{"compound": "tetragonal GaCsS2", "space_group": "#122", "method": "GGA-PBE", "ρ [g/cm³]": 3.74, "energy relative to competing phases [meV atom⁻¹]": 77, "atomisation energy per atom [eV/atom]": 3.36}
{"compound": "Ba2BiTaO6", "space_group": "R-3", "method": "HSE03", "theoretical largest eigenvalue gap in the neighborhood of the Fermi level [eV]": 3.400, "theoretical E_LUMO − E_HOMO [eV]": 3.400, "experiment": "Ba2BiTaO6 (R-3): band gap 3.2 eV (film, 40 nm, optical absorption)"}
{"compound": "ThUO4", "space_group": "I4/mcm", "method": "r²SCAN", "ρ [g/cm³]": 10.41, "atomisation energy per atom [eV/atom]": 7.73}
{"compound": "Co2Fe3AlO8", "space_group": "R3m", "method": "r2SCAN+U", "formation enthalpy [eV/atom]": -1.85}
{"compound": "cubic TaTl3S4", "space_group": "#217", "method": "r2SCAN, harmonic", "lowest optical phonon frequency ω_opt(Γ) in r2SCAN (< 0 if imaginary) [cm^-1]": 25, "highest Γ-point phonon frequency without LO-TO splitting (r2SCAN) [cm^-1]": 428, "DFT (r2SCAN) frequency of the lowest-lying period-doubling lattice mode (imaginary taken as negative) [cm^-1]": -8, "largest imaginary phonon frequency (r2SCAN, given as negative, 0 if none) [cm^-1]": -8, "ω_max (r2SCAN) [cm^-1]": 429}
{"compound": "monoclinic CoB2O4", "space_group": "#7", "method": "r2SCAN+U", "magnetic moment per atom [μB/atom]": 0.00}
{"compound": "tetragonal CuPtTi", "space_group": "#107", "method": "r²SCAN", "ρ [g/cm³]": 11.80, "atomisation energy per atom [eV/atom]": 5.44, "N(EF) [per eV per atom]": 0.48}
{"compound": "triclinic AgNaAs2S4", "space_group": "#1", "system": "gap: HSE06, wavelength: 589, thickness: 500", "method": "PBE with spin-orbit coupling, by independent particles and with the shift to HSE06's gap, where absorption reaches 1 per μm", "remark": "by direct transitions alone, 0.10 eV above the indirect gap", "threshold energy hν for an absorption coefficient of 1 per μm including the spin-orbit interaction [eV]": 1.95}
{"compound": "tetragonal AlGaZnTe4", "space_group": "#82", "method": "r²SCAN", "magnetic moment per atom [μB/atom]": 0.00}
{"compound": "orthorhombic Pb3IF5", "space_group": "#63", "method": "GGA-PBE", "magnetic moment per atom [μB/atom]": 0.00}
{"compound": "CaY3Te4", "space_group": "Pm-3m", "method": "r²SCAN", "cell volume per atom [Å3/atom]": 29.8}
{"compound": "AlB3N4", "space_group": "P-43m", "method": "DFT-LDA", "formation enthalpy [eV/atom]": -1.38}
{"compound": "monoclinic CoFe4", "space_group": "#12", "system": "(100) surface, 6.9 Å film", "method": "DFT-LDA", "remark": "doubtful", "DOS near EF (about ±0.2 eV) [states/eV per atom]": 1.948}
{"compound": "monoclinic BaSi6", "space_group": "#12", "method": "r2SCAN+rVV10", "current spin polarisation (positive for majority spin) [%]": 0.0, "RMS Fermi velocity vF,rms [10⁵ m/s]": 4.82, "lowest Drude plasma frequency in any crystal direction [eV]": 0.93, "ρλ product [10⁻¹⁶ Ω m²]": 154.8, "ρ0λ along the optimal transport axis [10⁻¹⁶ Ω m²]": 104.8, "resistivity scaling figure of merit ρ0 × λ (worst axis) [10⁻¹⁶ Ω m²]": 242.1}
{"compound": "cubic Sr2Tl2O3", "space_group": "#199", "method": "r²SCAN", "formation enthalpy [eV/atom]": -1.88}
{"compound": "tetragonal SnMn2Ba2As4", "space_group": "#115", "method": "r²SCAN", "cell volume per atom [Å3/atom]": 26.2}
{"compound": "Li2CrCl4", "space_group": "Fdd2", "method": "r2SCAN+U", "highest magnetic moment on any atom [μ_B]": 3.46, "Js [T]": 0.31, "energy advantage of parallel spin alignment over the best alternative arrangement [meV per magnetic atom]": 1}
{"compound": "rhombohedral ZnGeN2", "space_group": "#166", "method": "GGA-PBEsol", "remark": "doubtful", "orientationally averaged electronic relative permittivity εr,∞": 8.634, "mean long-wavelength refractive index": 2.938, "experiment": "ZnGeN2 (alloy, P63mc): refractive index 2.35 (film, at 632.8 nm, rutile prism coupling)"}
{"compound": "orthorhombic CoMo2B4", "space_group": "#71", "method": "r²SCAN", "magnetic moment per atom [μB/atom]": 0.00}
{"compound": "orthorhombic Pb2BaS3", "space_group": "#63", "method": "r2SCAN+rVV10", "ρ [g/cm³]": 6.32, "energy relative to competing phases [meV atom⁻¹]": 14, "atomisation energy per atom [eV/atom]": 4.19}
{"compound": "rhombohedral ordered Ga0.5Al0.5N", "space_group": "#166", "system": "+1% biaxial strain in the (11-20) plane", "method": "PET-OMat-S (machine-learned potential)", "elastic strain energy [meV atom⁻¹]": 2.954, "mean in-plane stress σ∥ (positive = tensile) [GPa]": 5.195}
{"compound": "rhombohedral SnZn4KAs2", "space_group": "#166", "method": "GGA-PBEsol", "ρ [g/cm³]": 5.30, "N(EF) [per eV per atom]": 0.13}
{"compound": "TiTaCN", "space_group": "P3m1", "method": "GGA-PBEsol", "softest optical mode frequency at q = 0 (negative if unstable) [cm^-1]": 207.4, "e-ph resistivity at 300 K (I ∥ ab) [μΩ-cm]": 31.00, "phonon-induced electrical resistivity in the c direction at 300 K [μΩ-cm]": 14.64, "EPC constant λ": 0.397, "mean free path le of conduction electrons at 300 K [nm]": 7.905}
{"compound": "rhombohedral ordered K1.5Na1.5AuS2", "space_group": "#155", "method": "HSE", "formation enthalpy [eV/atom]": -1.00}